Simulation summary

Task: estimate the r²SCAN result for trigonal Ba1 Np1 O6 Ta1 (P-31c).
Answer: average volume per atom 16.9 Å³/atom

As measured, Ge3 Sr5 (I4/mcm) has a volume of 32.61 Å³/atom (298 K, diffraction).
Q: What does r²SCAN give for tetragonal Ge3 Sr5 (I4/mcm)?
A: The average volume per atom is 32.9 Å³/atom.